Calculated properties

crystal & symmetry & case & lab value & functional & remark & result \\
\hline
amorphous SiO2 covered by MoY & - & - & - & r²SCAN & a learned potential made the glass & effective work function 3.173 eV; work function of the parted electrode 2.835 eV; unrelaxed work of separation 2.883 J/m² \\
Sr2Ag4Al3 & Fmmm & - & - & r²SCAN & - & mean Bader charge (Sr) 1.31 e; mean Bader charge (Ag) -0.77 e; mean Bader charge (Al) 0.15 e \\
WTeSe on MgAl2Se4 & - & - & - & r²SCAN+rVV10 with HSE06 band edges & this method failed a lab check: barrier for holes & hole barrier from the lower sheet into the upper 0.011 eV \\
wurtzite ZnO & P63mc & Cl on O's site next to Cu on Zn's site & - & HSE06 & - & binding energy (positive if they attract) (Fermi level at the valence band's top) 0.14 eV; binding energy (positive if they attract) (Fermi level at mid-gap) 0.34 eV; binding energy (positive if they attract) (Fermi level at the conduction band's bottom) 0.81 eV; binding energy (positive if they attract) (between neutral defects) 0.81 eV \\
Zr3SSe5 & P3m1 & +2% biaxial strain in the (0001) plane & - & r²SCAN+D3(BJ) & without LO-TO splitting & highest zone-center phonon 301 cm⁻¹ \\
Ta3AlC2 MAX phase & - & +1.5% uniaxial strain along [0001] & unstrained Ta3AlC2 (P63/mmc): volume 13.32 Å³/atom (293 K, diffraction) & r²SCAN+SOC & - & volume 13 Å³ per atom \\
VMo5B4 & P4/m & - & - & r²SCAN & - & bulk modulus 311 GPa \\
Rb2TeO3 & P321 & +0.75% biaxial strain in the (0001) plane & - & HSE06 & - & lowest optical phonon at the zone centre (negative if imaginary) 52.96 cm⁻¹ \\
W4Si7Ge & Imm2 & - & - & GGA-PBEsol & - & longitudinal speed of sound in a polycrystal 6.882 km/s; transverse speed of sound in a polycrystal 4.351 km/s; elastic Debye temperature 597.7 K \\
Na3Sr3AsSb2 & P-62m & at 4.5 GPa & - & GGA-PBEsol & - & theoretical band gap 1.0 eV \\
AlGaS2Te & Pmm2 & 2 + 2 superlattice & - & PET-OMat-S (machine-learned potential) & - & volume 27 Å³ per atom \\
HfZr3Ni2 & Fmm2 & - & - & r²SCAN & - & unscreened plasma energy of free electrons 2.81 eV; least unscreened plasma energy over polarisations 2.60 eV; lowest plasmon 17.65 eV; plasmonic quality −ε1/ε2 at 633 nm 0.38; sunlight absorbed by an opaque piece 34 %; daylight through a 10 nm film 22 % \\
Zn4SiO6 & I-42d & temperature: 300, bands: hse06, carriers: electrons, doping: 19 & - & strained cells' stresses (r²SCAN) & - & longitudinal modulus, as AMSET was given it 181 GPa \\
alpha-Sm2S3 & Pnma & no spin & Sm2S3 (orthorhombic, Pnma): band gap 1.71 eV & HSE06 & 4f levels left out & theoretical band gap 1.5 eV \\
C16H20CuN14 & P-1 & - & - & r²SCAN+rVV10 & - & mean Bader charge (Cu) 1.14 e; mean Bader charge (C) 0.92 e; mean Bader charge (N) -1.34 e; mean Bader charge (H) 0.15 e \\
SrAsO3 & Cm & - & - & r²SCAN & - & energy above hull 123 meV/atom; cohesive energy 4.84 eV/atom; density 4.27 g/cm³ \\